DFT results

Calculations on hexagonal perovskite Nb$_{4}$Ba$_{5}$O$_{15}$ with HSE yield a theoretical least direct gap of 4.27 eV, a density of 6.28 g/cm³ and an energy above competing phases of -21 meV/atom. Experiment gives it a smallest direct gap of 3.9 eV (powder, diffuse reflectance). With HSE, we obtain for NaTl2Cr3F12 [C2/m] a theoretical least direct gap of 4.94 eV and a theoretical band gap with spin-orbit coupling of 4.87 eV. With r²SCAN, we obtain for double perovskite LiPr₂IrO₆ (remark: 4f levels left out) a theoretical least direct gap of 0.35 eV and a theoretical band gap with spin-orbit coupling of 0.37 eV. With HSE, we obtain for tetragonal BeKBAs$_{2}$ [I$\bar{4}$m2] a theoretical least direct gap of 0.32 eV. Calculations on tetragonal NbO$_{5}$P [P$\bar{4}$m2] with r²SCAN yield a theoretical least direct gap of 3.68 eV. Calculations on MgSe [P63/m] with r2SCAN+rVV10 yield a theoretical least direct gap of 3.45 eV. When MgSe (zinc blende, F-43m) is measured, the band gap is 4.05 eV (300 K). With HSE, we obtain for monoclinic NbZrO$_{4}$ [C2/m] a theoretical least direct gap of 1.68 eV. Calculations on trigonal TiYSbO$_{6}$ [P$\bar{3}$1c] with r²SCAN yield a theoretical least direct gap of 3.54 eV and a theoretical band gap with spin-orbit coupling of 3.50 eV. With HSEsol, we obtain for zircon-type VLuO$_{4}$ [I4$_{1}$/amd] a theoretical least direct gap of 4.58 eV and a density of 6.43 g/cm³. Measurements on it find a band gap of 3.76 eV (optical absorption) and a density of 6.23 g/cm³ (zircon type). Calculations on monoclinic MnGdTeO$_{6}$ [C2/c] with HSE yield a theoretical least direct gap of 2.94 eV and a theoretical band gap with spin-orbit coupling of 2.85 eV. Calculations on monoclinic MgGa(HPO$_{4}$)(PO$_{4}$)·2H$_{2}$O [P2$_{1}$] with HSE yield a theoretical least direct gap of 6.65 eV. Calculations on monoclinic Hf$_{7}$Mg$_{4}$N$_{12}$ [C2] with HSE yield a theoretical least direct gap of 1.37 eV, a density of 9.34 g/cm³ and an energy above competing phases of 44 meV/atom. Calculations on orthorhombic Mn$_{3}$Rb$_{2}$S$_{4}$ [Ibam] with HSE yield a theoretical least direct gap of 3.56 eV. Calculations on trigonal HfNiCl$_{6}$ [P$\bar{3}$1c] with HSE yield a theoretical least direct gap of 4.56 eV and a theoretical band gap with spin-orbit coupling of 4.55 eV. With r2SCANh, we obtain for TiPoO4 [P2/c] a theoretical least direct gap of 3.32 eV, a theoretical band gap with spin-orbit coupling of 2.46 eV, a density of 7.50 g/cm³ and an energy above competing phases of 10 meV/atom. With GW (G₀W₀@r2SCAN), we obtain for anatase TiO$_{2}$ a theoretical least direct gap of 4.08 eV, a quasiparticle weight at valence top of 0.72 and a quasiparticle weight at conduction bottom of 0.74. As measured, it has a smallest direct gap of 3.5 eV (anatase). Calculations on rhombohedral V$_{2}$CrAlO$_{6}$ [R3] with HSE yield a theoretical least direct gap of 2.59 eV and an energy above competing phases of 26 meV/atom. Calculations on triclinic Cu$_{2}$BaF$_{8}$ [P$\bar{1}$] with HSE yield a theoretical least direct gap of 3.00 eV. With HSE, we obtain for triclinic BaCsSi$_{2}$NH$_{6}$F$_{22}$ [P1] a theoretical least direct gap of 6.94 eV. Calculations on trigonal Ni$_{2}$CdCl$_{6}$ [P$\bar{3}$1m] with HSE yield a theoretical least direct gap of 4.53 eV. With HSE, we obtain for rhombohedral Ta$_{3}$AlSr$_{2}$O$_{11}$ [R$\bar{3}$c] a theoretical least direct gap of 5.64 eV. Calculations on orthorhombic Cu$_{2}$BaO$_{4}$ [Cmmm] with HSE yield a theoretical least direct gap of 3.03 eV. Calculations on orthorhombic NO$_{2}$OsF$_{6}$ [Cmmm] with r2SCAN+rVV10 yield a theoretical least direct gap of 1.79 eV and a theoretical band gap with spin-orbit coupling of 1.66 eV. With r2SCAN+rVV10, we obtain for CsYCdS3 [Cmcm] a theoretical least direct gap of 3.23 eV. Calculations on trigonal InAg$_{2}$YO$_{4}$ [P$\bar{3}$m1] with HSE yield a theoretical least direct gap of 2.96 eV and a theoretical band gap with spin-orbit coupling of 2.05 eV. With r²SCAN, we obtain for Na3US4 [Cmmm] a theoretical least direct gap of 1.08 eV and a theoretical band gap with spin-orbit coupling of 0.81 eV. Calculations on tetragonal SnTiO$_{4}$ [I4$_{1}$md] with HSE yield a theoretical least direct gap of 3.44 eV, a theoretical band gap with spin-orbit coupling of 3.44 eV and a theoretical least direct gap with spin-orbit coupling of 3.44 eV. Calculations on KYPo₂ [#166] with r2SCAN+rVV10 yield a theoretical least direct gap of 2.24 eV and a theoretical band gap with spin-orbit coupling of 0.56 eV. With HSE, we obtain for orthorhombic Sr$_{2}$SiO$_{4}$ [Pnma] a theoretical least direct gap of 5.28 eV and a theoretical band gap with spin-orbit coupling of 5.20 eV. Calculations on orthorhombic In$_{2}$La$_{2}$BaSe$_{7}$ [Pbam] with PBE0 yield a theoretical least direct gap of 2.25 eV. Calculations on orthorhombic GaBiSr$_{2}$Te$_{5}$ [Cmc2$_{1}$] with HSE yield a theoretical least direct gap of 1.28 eV, a theoretical band gap with spin-orbit coupling of 0.99 eV and a theoretical least direct gap with spin-orbit coupling of 1.01 eV. Calculations on rhombohedral PuY$_{3}$Cs$_{3}$O$_{8}$ [R$\bar{3}$m] with r²SCAN yield a theoretical least direct gap of 1.23 eV.